Simulation summary

According to DFT-r2SCAN, perovskite SrBiO3 (at 300 K) has a lattice thermal conductivity κ_L of 1.9 W/m-K, a lattice thermal conductivity κ_pure of isotopically pure material of 1.9 W/m-K, a lattice thermal conductivity κ_L for 100 nm grains of 1.6 W/m-K, a lattice thermal diffusivity of 0.81 mm²/s, a C_V per unit volume of 2.33 MJ/(m³ K) and a specific-heat-weighted anharmonic phonon linewidth in percent of frequency of 5.6. At the DFT-r2SCAN level, TaNb2Ru3 [Pmma] shows a resistivity × MFP, worst axis of 57.6 ×10⁻¹⁶ Ω m². According to DFT-PBEsol, X2-Y2SiO5 [C2/c] (+1% biaxial strain in the (010) plane) has an E(ε) − E(0) of 1.833 meV per atom and an average in-plane stress (tensile positive) of 2.458 GPa. According to r²SCAN+rVV10, the ML gallium(II) sulfide/titanium(0001) interface (remark: the sheet didn't stay whole) has a work of separation without relaxation of 6.828 J/m^2, an interfacial spacing of 1.699 angstrom, a contact work function of 4.543 eV and a change in vacuum level upon adsorption of the 2D material of 0.710 eV. At the r²SCAN+SOC level, negative charge carriers (e⁻) in Ba3W2O9 [R-3c] (remark: The electrons are so heavy that they may hop rather than move in bands, which the calculation assumes) shows a thermoelectric power (TEP) at 900 K with doping of 1e+18 per cubic centimetre of -802 uV/K, a thermoelectric power (TEP) at 900 K with doping of 1e+19 per cubic centimetre of -604 uV/K, a thermoelectric power (TEP) at 900 K with doping of 1e+20 per cubic centimetre of -405 uV/K and a thermoelectric power (TEP) at 900 K with doping of 1e+21 per cubic centimetre of -205 uV/K. According to r²SCAN+rVV10, In-Ga-Mg-O glass (cation ratio In:Ga:Mg = 71:16:13) (remark: a learned potential made the glass) has a harmonic phonon specific heat at 500 K of 0.464 kJ/(kg K) and a harmonic phonon specific heat at 600 K of 0.477 kJ/(kg K). According to r²SCAN+rVV10, C8H6Br4 [P-1] has a per-atom electron population of the occupied C(2p) states of 3.1, a per-atom electron population of the occupied H(1s) states of 0.7, a H 1s-band center vs. VBM (occupied states) of -5.84 eV, a per-atom electron population of the occupied Br(4p) states of 5.1 and a Br 4p-band center vs. VBM (occupied states) of -2.03 eV. According to DFT-HSE06, the (1 1 0) face of Co2ZnSi [P4/mmm] (3.8 Å film) has a workfunction of 4.70 eV. According to DFT-r2SCAN, Hf2SnSb3 [P-4m2] has a mean Bader basin volume V_Bader of Hf of 16.0 Å^3, a mean Bader basin volume V_Bader of Sn of 23.6 Å^3 and a mean Bader basin volume V_Bader of Sb of 29.1 Å^3. According to r²SCAN+rVV10 with HSE06 band edges, cubic silicon(110) on a tetragonal copper gallium diselenide (110) substrate has a valence band step from CuGaSe2 to Si of 0.19 eV and a conduction band step from CuGaSe2 to Si of -0.06 eV. At the DFT-HSE06 level, KLi6ZrO6 [R-3m] shows a calculated E_g (one spin channel) of 6.53 eV. At the DFT-HSE06 level, CsPb2CeCl8 [P2/m] shows a largest sphere-integrated Ce moment magnitude of 0.98 Bohr magnetons. According to DFT-PBE, diaspore (aluminium oxide hydroxide) has a bulk modulus B of 142 GPa. Experiment gives AlO(OH) (Pnma) a bulk modulus of 145.3 GPa (ultrasonics by Haussühl). According to DFT-r2SCAN, HgScPuO6 [P-31c] has an E above hull of 109 meV per atom, a cohesive energy of the solid of 5.00 eV atom⁻¹, a ρ of 7.84 g/cm^3 and a formation energy per atom including spin-orbit coupling of -2.317 eV atom⁻¹. At the DFT-r2SCAN level, CoNi2InC [P4/mmm] shows a per-atom electron population of the occupied In(5p) states of 2.4, an E_F-referenced center of mass of the occupied In 5p partial DOS of -4.14 eV, a per-atom electron population of the occupied C(2p) states of 3.5 and an E_F-referenced center of mass of the occupied C 2p partial DOS of -5.57 eV. At the HSE06+SOC level, p-type conduction in K3MnCrO8 [R3m] shows a thermoelectric power (TEP) at 900 K with doping of 1e+18 per cubic centimetre of 831 uV/K, a thermoelectric power (TEP) at 900 K with doping of 1e+19 per cubic centimetre of 632 uV/K, a thermoelectric power (TEP) at 900 K with doping of 1e+20 per cubic centimetre of 434 uV/K and a thermoelectric power (TEP) at 900 K with doping of 1e+21 per cubic centimetre of 242 uV/K.